Calculated properties

Within r2SCAN meta-GGA, Y<sub>2</sub>CSb (R-3m, No. 166) is found to have an atomic volume of 22.1 A^3/atom. Within r2SCAN+rVV10, Sr<sub>3</sub>SnH<sub>2</sub> (Cmcm, No. 63) is found to have an atomic volume of 26.7 A^3/atom. MnAu<sub>2</sub>Ga (Fm-3m, No. 225) was studied in MACE-MPA-0 (machine-learned potential), where its atomic volume equals 16.8 A^3/atom. Cs3Rb3ZnF8 (R-3m) was studied in r2SCAN meta-GGA, where its atomic volume equals 23.9 A^3/atom. Within r2SCAN meta-GGA, In2Ga4Sn (Cmmm) is found to have an atomic volume of 22.0 A^3/atom. Experimentally, PbO2 (P42/mnm) has a volume of 13.87 Å³/atom (diffraction). Within GGA-PBEsol, PbO2 (P-1) is found to have an atomic volume of 15.5 A^3/atom. Within r2SCAN meta-GGA, Ag<sub>2</sub>GeP<sub>2</sub> (I-42d, No. 122) is found to have an atomic volume of 19.2 A^3/atom. MgZnSi (F-43m, No. 216) was studied in r2SCAN meta-GGA, where its atomic volume equals 18.6 A^3/atom. Within r2SCAN+rVV10, RuP<sub>2</sub>O<sub>6</sub> (C2/c, No. 15) is found to have an atomic volume of 11.8 A^3/atom. Within r2SCAN+U, Ce<sub>2</sub>ICl<sub>5</sub> (Pm, No. 6) is found to have an atomic volume of 28.5 A^3/atom. Within PET-OMat-S+D3(BJ) (machine-learned potential), AlGaWO<sub>6</sub> (P-31c, No. 163) is found to have an atomic volume of 10.1 A^3/atom. Ca3MnAl3Si2 (P-62m) was studied in r2SCAN meta-GGA, where its atomic volume equals 20.5 A^3/atom. Within r2SCAN meta-GGA, Cu3Ni3S8 (R-3m) is found to have an atomic volume of 15.7 A^3/atom. Within vdW-DF-C09, Cs<sub>2</sub>CaZn<sub>2</sub>Se<sub>2</sub>S<sub>2</sub> (C2/m, No. 12) is found to have an atomic volume of 26.3 A^3/atom. Mg<sub>2</sub>Rh<sub>3</sub>Ga (P4/mmm, No. 123) was studied in r2SCAN meta-GGA, where its atomic volume equals 14.3 A^3/atom. Mn<sub>3</sub>Ni<sub>12</sub>Sb (P4/mmm, No. 123) was studied in r2SCAN meta-GGA, where its atomic volume equals 11.6 A^3/atom. Within r2SCAN meta-GGA, In<sub>6</sub>SbO<sub>12</sub> (R-3, No. 148) is found to have an atomic volume of 12.3 A^3/atom. Ni<sub>4</sub>ZnSi (C2/m, No. 12) was studied in r2SCAN meta-GGA, where its atomic volume equals 10.9 A^3/atom. Ti<sub>4</sub>RuAu (P4/mmm, No. 123) ([001] axis strained uniaxially by +3.6%) was studied in r2SCAN meta-GGA, where its atomic volume equals 16.3 A^3/atom. Within r2SCAN+rVV10, Mg2Al2S5 (P-3m1) is found to have an atomic volume of 19.9 A^3/atom. AgAlSeSO8 (Cm) was studied in HSE06 hybrid DFT, where its atomic volume equals 13.4 A^3/atom. Within r2SCAN+rVV10, MgAl<sub>2</sub>SiN<sub>4</sub> (I-42m, No. 121) is found to have an atomic volume of 10.4 A^3/atom. Mn2AgZn9 (P4/mmm) was studied in r2SCAN meta-GGA, where its atomic volume equals 14.2 A^3/atom. ZrMn<sub>6</sub>AlSn<sub>5</sub> (P-6m2, No. 187) was studied in r2SCAN meta-GGA, where its atomic volume equals 18.2 A^3/atom.